Q: What does DFT-PBEsol give for beta-cristobalite silica (space group I-42d, No. 122) (+3% isotropic strain within the (110) plane)?
A: The wavenumber of the lowest-lying optical phonon at the Brillouin zone centre (negative if imaginary) is 104.1 cm-1.

Q: What does hybrid DFT (HSE06) give for AlAs4BGa2 (space group P3m1, No. 156)?
A: The wavenumber of the lowest-lying optical phonon at the Brillouin zone centre (negative if imaginary) is 55.20 cm-1.

Task: estimate the PET-OMat-S (machine-learned potential) result for tungsten diarsenide (WAs2) (space group C2/m, No. 12) (+1% uniaxial strain parallel to [010]).
Answer: wavenumber of the lowest-lying optical phonon at the Brillouin zone centre (negative if imaginary) 121.5 cm-1

Task: estimate the DFT-PBEsol result for Ti3NiRh2 intermetallic (space group P4/mmm, No. 123).
Answer: wavenumber of the lowest-lying optical phonon at the Brillouin zone centre (negative if imaginary) 69.63 cm-1

Q: What does DFT (r2SCAN) give for Ca2HfZrP4 (calcium hafnium zirconium phosphide) (space group P2/m, No. 10) (at the lattice parameters of Sr2HfZrP4)?
A: The wavenumber of the lowest-lying optical phonon at the Brillouin zone centre (negative if imaginary) is 57.50 cm-1.

Task: estimate the HISS result for Zr2PtH2 (zirconium platinum hydride) (space group I4/mmm, No. 139).
Answer: wavenumber of the lowest-lying optical phonon at the Brillouin zone centre (negative if imaginary) 110.1 cm-1

Q: What does DFT-PBEsol give for Pd2In3 intermetallic (space group P-3m1, No. 164) (-2% uniaxial strain parallel to [11-20])?
A: The wavenumber of the lowest-lying optical phonon at the Brillouin zone centre (negative if imaginary) is 91.76 cm-1.

Q: What does PET-OMAD-S (machine-learned potential) give for ZrTi2AgN (zirconium titanium silver nitride) (space group P4/mmm, No. 123)?
A: The wavenumber of the lowest-lying optical phonon at the Brillouin zone centre (negative if imaginary) is 122.3 cm-1.

Q: What does hybrid DFT (HSE06) give for NbRuCu4 (space group F-43m)?
A: The wavenumber of the lowest-lying optical phonon at the Brillouin zone centre (negative if imaginary) is 102.5 cm-1.

Task: estimate the DFT (r2SCAN) result for CsRb2CeCl6 (space group R3).
Answer: wavenumber of the lowest-lying optical phonon at the Brillouin zone centre (negative if imaginary) 42.10 cm-1

Q: What does HSE12s give for AuCuI4RbTl (space group C2, No. 5) (+1% uniaxial strain parallel to [100])?
A: The wavenumber of the lowest-lying optical phonon at the Brillouin zone centre (negative if imaginary) is 19.44 cm-1.

Q: What does DFT-PBEsol give for Nb3Fe intermetallic (space group Fm-3m, No. 225) (at the lattice parameters of Nb3Ru)?
A: The wavenumber of the lowest-lying optical phonon at the Brillouin zone centre (negative if imaginary) is 191.1 cm-1.

Task: estimate the DFT-PBEsol result for delafossite copper gallium oxide (space group R-3m, No. 166).
Answer: wavenumber of the lowest-lying optical phonon at the Brillouin zone centre (negative if imaginary) 130.1 cm-1

Q: What does DFT-PBEsol give for Sc3InN4 (scandium indium nitride) (space group I4/mmm, No. 139) (P = 3 GPa)?
A: The wavenumber of the lowest-lying optical phonon at the Brillouin zone centre (negative if imaginary) is 171.4 cm-1, the directionally averaged lattice thermal conductivity κL at 300 K is 18.60 W m-1 K-1, the κ_lat ⊥ c at 300 K is 19.60 W m-1 K-1, the c-axis lattice thermal conductivity at 300 K is 16.60 W m-1 K-1 and the average κL at 300 K (isotopically pure) is 18.62 W m-1 K-1.

Task: estimate the DFT (r2SCAN) result for Ti2CuAl3 (space group R-3m) (+2.25% biaxial strain in the (11-20) plane, other dimensions held).
Answer: wavenumber of the lowest-lying optical phonon at the Brillouin zone centre (negative if imaginary) 117.1 cm-1

Q: What does DFT-PBEsol give for Hg5S4Se (space group Cm, No. 8)?
A: The wavenumber of the lowest-lying optical phonon at the Brillouin zone centre (negative if imaginary) is 21.80 cm-1.

Task: estimate the optB88-vdW result for LaOs2Al2B (lanthanum osmium aluminum boride) (space group P4/mmm, No. 123).
Answer: wavenumber of the lowest-lying optical phonon at the Brillouin zone centre (negative if imaginary) 82.50 cm-1

Task: estimate the DFT (r2SCAN) result for Zr2HgI2Br2 (space group C2/m).
Answer: wavenumber of the lowest-lying optical phonon at the Brillouin zone centre (negative if imaginary) 13.47 cm-1

Q: What does DFT (r2SCAN) give for Ba3Sc4O9 (barium scandium oxide) (space group R-3, No. 148) (+3% isotropic strain within the (11-20) plane)?
A: The wavenumber of the lowest-lying optical phonon at the Brillouin zone centre (negative if imaginary) is 34.89 cm-1, the orientationally averaged electronic relative permittivity εr,∞ is 4.293 and the directionally averaged long-wavelength refractive index is 2.072.

Q: What does DFT-PBEsol give for α-quartz germanium dioxide (space group P3121, No. 152)?
A: The wavenumber of the lowest-lying optical phonon at the Brillouin zone centre (negative if imaginary) is 114.1 cm-1, the orientationally averaged electronic relative permittivity εr,∞ is 3.207, the directionally averaged long-wavelength refractive index is 1.791 and the birefringence (ne − no) is 0.034.
Measurements on it find a refractive index of 1.735 (quartz) and a size of the birefringence of 0.04 (hexagonal). Measurements on GeO2 (P42/mnm) find an electronic permittivity of 4.4 (along c).

Q: What does DFT-PBEsol give for NbWO4 (niobium tungsten oxide) (space group P-421m, No. 113)?
A: The wavenumber of the lowest-lying optical phonon at the Brillouin zone centre (negative if imaginary) is 109.0 cm-1, the phonon-limited basal-plane resistivity at 300 K is 63.10 μΩ-cm, the c-axis resistivity due to electron-phonon scattering at 300 K is 167.9 μΩ-cm, the electron-phonon coupling constant λ is 0.884 and the electron MFP at 300 K is 3.099 nm.

Q: What does SevenNet-l3i5 (machine-learned potential) give for YNiSi (yttrium nickel silicide) (space group P-6m2, No. 187) (remark: doubtful: it relaxed to a cell whose proportions differ from the given one's by over 8%)?
A: The wavenumber of the lowest-lying optical phonon at the Brillouin zone centre (negative if imaginary) is 123.5 cm-1.

Task: estimate the rVV10 result for Se3TaTeW (space group P3m1, No. 156) (+3% isotropic strain within the (0001) plane).
Answer: wavenumber of the lowest-lying optical phonon at the Brillouin zone centre (negative if imaginary) 17.42 cm-1

Task: estimate the DFT (r2SCAN) result for Zr4FeNi intermetallic (space group P4/mmm, No. 123).
Answer: wavenumber of the lowest-lying optical phonon at the Brillouin zone centre (negative if imaginary) 46.06 cm-1